Calculated properties

According to DFT (PBE), Sc3Ti (P63/mmc) has a largest site-resolved magnetic moment of 0.51 μ_B, a saturation magnetization of 0.00 T, an absolute value of the spin polarization at E<sub>F</sub> of 0.0 % and a magnetic energy difference ΔE = E<sub>other</sub> − E<sub>FM</sub> (lowest-energy other order) of -3 meV per magnetic atom.
According to r2SCAN with the coupling to phonons, orthorhombic ScMoB<sub>3</sub> (Cmcm, no. 63) has a linear specific heat coefficient at the r2SCAN level of 2.70 mJ/(mol K²).
According to a fit to the RPA's screening (on r2SCAN's bands), LiZnPS4 (I-4) has a screening wavenumber of 1.24 Å⁻¹.
According to DFT (PBEsol), cubic BaCd (Pm-3m, no. 221) has a near-Fermi-level density of states (DOS, window half-width ≈ 0.2 eV) of 0.725 states/eV per atom, a Fermi velocity averaged over the Fermi surface of 6.273 10⁵ m/s, a G<sub>VRH</sub> of 16.01 GPa, a VRH-averaged elastic modulus E of 39.38 GPa, a c<sub>11</sub> of 39.36 GPa and a c<sub>12</sub> of 16.81 GPa.
According to DFT (PBEsol), monoclinic YSc<sub>4</sub>GaN<sub>6</sub> (Cm, no. 8) has a calculated minimum direct band gap of 0.323 eV.
According to DFT (r2SCAN), hexagonal Ba<sub>3</sub>(BO<sub>3</sub>)As (P6<sub>3</sub>/mmc, no. 194) has a mass per unit volume of 4.91 g/cm³, a decomposition energy (negative if stable) of -42 meV/atom and an E<sub>coh</sub> of 5.50 eV per atom.
At the DFT (PBEsol) level, tetragonal Cs<sub>2</sub>NaSbSe<sub>4</sub> (I-42m, no. 121) shows a volume per atom of 34.1 Å³/atom.
At the r2SCAN+rVV10 with independent particles and HSE06's gap, at 589 nm level, rhombohedral Li<sub>2</sub>CaTeI<sub>2</sub> (R3m, no. 160) shows a birefringence at 589 nm (if below the direct band gap) of 0.018 and a n at 589 nm (for ħω < direct E<sub>g</sub>) of 2.10.
According to r2SCAN+rVV10, orthorhombic RbCoO<sub>2</sub> (Cmcm, no. 63) has a calculated smallest direct gap of 1.13 eV.
According to DFT (r2SCAN), tetragonal LuNiPH (P4/nmm, no. 129) has a mass per unit volume of 9.02 g/cm³, an E<sub>coh</sub> of 4.67 eV per atom and a density of states at the Fermi level of 0.47 per eV per atom.
At the DFT (r2SCAN) level, trigonal LiLuZnAs<sub>2</sub> (P3m1, no. 156) shows a calculated smallest direct gap of 1.38 eV.
At the DFT (r2SCAN) level, orthorhombic Ca<sub>5</sub>Pd<sub>2</sub>Ge (Cmcm, no. 63) shows a mass per unit volume of 3.78 g/cm³, a decomposition energy (negative if stable) of 94 meV/atom, an E<sub>coh</sub> of 3.38 eV per atom and a density of states at the Fermi level of 0.55 per eV per atom.
According to DFT (PBEsol), wurtzite CdS (P6<sub>3</sub>mc, no. 186) (external pressure of 6 GPa) has a lowest zone-centre optic mode frequency (negative when imaginary) of 21.41 cm-1.
According to hybrid DFT (HSE06), Na6(SO4)2ClF (Fm-3m) has a calculated smallest direct gap of 6.63 eV, a mass per unit volume of 2.48 g/cm³ and a decomposition energy (negative if stable) of -11 meV/atom. Measurements on it find a density of 2.5 g/cm³ (sulphohalite).
According to MS2, cubic GaP (external pressure of 0.5 GPa) has an orientationally averaged effective hole mass (harmonic average) of 0.234 m_0. Measurements on GaP (sphalerite, F-43m) at ambient pressure find a hole mass of 0.67 m_e.
According to r2SCAN+D4, alpha-ThCl<sub>4</sub> has a net spin moment of 0.00 μ_B/atom.
At the DFT (r2SCAN) level, tetragonal Mn<sub>4</sub>ON<sub>2</sub> (P4<sub>2</sub>/nmc, no. 137) shows a mass per unit volume of 5.13 g/cm³, a decomposition energy (negative if stable) of 149 meV/atom and an E<sub>coh</sub> of 4.43 eV per atom.
At the DFT (PBE) level, orthorhombic K<sub>5</sub>AuO<sub>2</sub>I<sub>2</sub> (Pbam, no. 55) shows a volume per atom of 29.2 Å³/atom. As measured, it has a volume of 27.84 Å³/atom (diffraction).
According to GW (G0W0@PBE), cubic HfSiO<sub>4</sub> (F-43m, no. 216) has a calculated minimum direct band gap of 6.932 eV.
According to DFT (PBE), wurtzite ZnO has a calculated minimum direct band gap of 0.802 eV. In the lab, it shows a band gap of 3.3 eV (298 K).
According to SCAN, a silicon atom occupying an aluminum lattice site in rhombohedral In<sub>3</sub>AlO<sub>6</sub> (R3, no. 146) (1 out of 4) (remark: doubtful: it includes the strain energy of another functional's geometry) has a substitutional energy of 2.35 eV.
At the PBEsol+DMFT at 600 K level, trigonal SrRu<sub>2</sub>O<sub>6</sub> (P-31m, no. 162) (double counting: following, kelvin: 600) shows a share of the density of states projected onto magnetic ions at the poorer edge of that gap of 0.0 %.
According to DFT (PBEsol), γ-MoC has a θ<sub>D</sub> from elastic constants of 823.5 K. As measured, MoC (phase not stated) has a Debye temperature of 620 K.
At the DFT (PBEsol) level, an ultrathin sheet of trigonal PtSeTe (P3m1, no. 156) (layer number N = 1) (remark: doubtful) shows a VBM depth below vacuum of 5.59 eV.